DFT results

ZnO (zinc oxide), +0.75% uniaxial strain parallel to [0001]; PBE0@PBE; computed band gap 3.30 eV [experimental value: unstrained ZnO (wurtzite, P63mc): band gap 3.2 eV]
Ag$_{28}$O$_{9}$ [P$\bar{4}$2m]; r2SCAN meta-GGA; energy of formation -0.09 eV per atom
hcp lanthanum; r²SCAN+rVV10 (remark: doubtful); density of states within about 0.2 eV of the Fermi level 1.844 states/eV per atom
CuHf$_{2}$ [I4/mcm]; r²SCAN+rVV10; density 12.84 g/cm³; energy above competing phases 62 meV/atom; cohesive energy 5.93 eV/atom; states at Fermi level 1.18 per eV per atom
ZnBa$_{2}$P$_{2}$ [Ibam]; HSE06 hybrid DFT; band gap by HSE06 1.26 eV
TiPdTe$_{2}$ [Pmn2$_{1}$]; DFT (PBEsol); energy of formation -0.59 eV per atom
Co$_{2}$FeP$_{6}$ [Pnnm]; HSE06 hybrid DFT; computed band gap 1.09 eV
ZrS (zirconium monosulfide) [P4/nmm]; GFN1-xTB (tight binding); density of states within about 0.2 eV of the Fermi level 3.375 states/eV per atom; mean Fermi velocity 0.827 10⁵ m/s
AuAgBr$_{2}$ [C2/m]; r²SCAN+rVV10; volume 27.0 Å³ per atom
ScYN2 [R3m]; r²SCAN+rVV10; volume 16.3 Å³ per atom
zinc-blende ZnS [F$\bar{4}$3m]; r2SCAN meta-GGA; volume 19.6 Å³ per atom [experimental value: volume 19.78 Å³/atom (diffraction)]
CdTe (cadmium telluride), at 2 GPa; r2SCAN meta-GGA; hole mass (harmonic mean over directions) 0.213 m_e [experimental value: CdTe (F-43m) at ambient pressure: hole mass 0.63 m_e]
CuLi$_{5}$Si$_{2}$ [P$\bar{4}$m2]; r2SCAN meta-GGA; energy of formation -0.24 eV per atom
Cs2OsWO8 [I-42m]; r2SCAN meta-GGA; volume 21.7 Å³ per atom
orthorhombic BaLuInO4 [No. 62]; r²SCAN+rVV10; volume 14.3 Å³ per atom
La$_{3}$MoO$_{9}$B [P6$_{3}$]; r²SCAN+rVV10; net moment 0.00 μB per atom
rock-salt tantalum carbide, -0.8% biaxial strain parallel to (001); PET-OMAD-S (machine-learned potential); lowest optical phonon at the zone centre (negative if imaginary) 549.5 cm⁻¹
LiMg2TcN4 [Pna21]; an independent-particle absorption spectrum (r²SCAN, shifted to HSE06's gap); birefringence at 589 nm 0.041; refractive index at 589 nm 2.57; computed height of the onset of absorption above the band gap 0.09 eV
TaNb2N3 [P-6m2]; PET-OMAD-S (machine-learned potential); volume 10.7 Å³ per atom
CrPSe$_{3}$ [C2/m]; r2SCAN meta-GGA; density 4.42 g/cm³; energy above competing phases 69 meV/atom; cohesive energy 3.30 eV/atom; states at Fermi level 0.21 per eV per atom
T2-Al$_{2}$MgC$_{2}$; r²SCAN+rVV10; density-of-states mass of the electrons 1.27 mₑ; electron mass in the lightest direction 0.35 mₑ; electron mass in the heaviest direction 0.47 mₑ; electrons' distance to the next band at their edge 2.19 eV; density-of-states mass of the holes 3.18 mₑ; hole mass in the lightest direction 0.28 mₑ
GaLi$_{7}$Si$_{2}$ [R$\bar{3}$m]; r2SCAN meta-GGA; energy of formation -0.30 eV per atom
KAlBr$_{4}$ (potassium tetrabromoaluminate) [I4$_{1}$/a]; HSE06 hybrid DFT; computed least direct gap 5.28 eV
InP (indium phosphide), -1% uniaxial strain parallel to [111]; PET-OMat-S+D3(BJ) (machine-learned potential); volume 25.4 Å³ per atom [experimental value: unstrained InP (F-43m): volume 25.27 Å³/atom (diffraction)]
Hg3AlF6 [R-3m]; G0W0 from r²SCAN (with r²SCAN's spin-orbit coupling added); computed least direct gap by G0W0 with spin-orbit coupling 3.90 eV; computed excess of the least direct gap over the band gap by G0W0 with spin-orbit coupling 0.09 eV
MgHgO2 [P-4m2]; MACE-MPA-0 (machine-learned potential); energy of formation -1.52 eV per atom
ZnCdK$_{2}$Sb$_{2}$ [P$\bar{6}$m2]; PET-MAD-S 1.6 (machine-learned potential); lowest optical phonon at the zone centre (negative if imaginary) 39.39 cm⁻¹
TlPbCl3 [Cmcm]; r²SCAN+rVV10; static permittivity 19.4
Ga$_{4}$Cu$_{4}$NiIr [P4mm], -2.25% uniaxial strain parallel to [001]; SevenNet-l3i5 (machine-learned potential); volume 13.3 Å³ per atom
zinc-blende GaAs [F-43m], -2.4% uniaxial strain along [110]; DFT (PBEsol); lowest optical phonon at the zone centre (negative if imaginary) 268.5 cm⁻¹; mean lattice thermal conductivity at 300 K 36.96 W/(m K); mean lattice thermal conductivity at 300 K with a single isotope of each element 37.79 W/(m K) [experimental value: unstrained GaAs (F-43m): thermal conductivity 46 W/(m K) (typical value)]
InIrTaLi [F$\bar{4}$3m]; r2SCAN meta-GGA; volume 15.8 Å³ per atom
TaSiAs [P4/nmm]; AM05; density of states within about 0.2 eV of the Fermi level 0.242 states/eV per atom